First-principles data

Compound  Symmetry  Method  Volume [Å³/atom]  experiment
ScAlGa  Cmcm, no. 63  DFT (r2SCAN)  18.1  -
CSi2  C2/m, no. 12  PET-OMAD-S (machine-learned potential)  13.1  -
FePt5  P4/mmm, no. 123  MACE-MPA-0 (machine-learned potential)  15.2  -
Ba6Zn7F26  C2/m, no. 12  DFT (r2SCAN)  14.1  volume 14.16 Å³/atom (diffraction)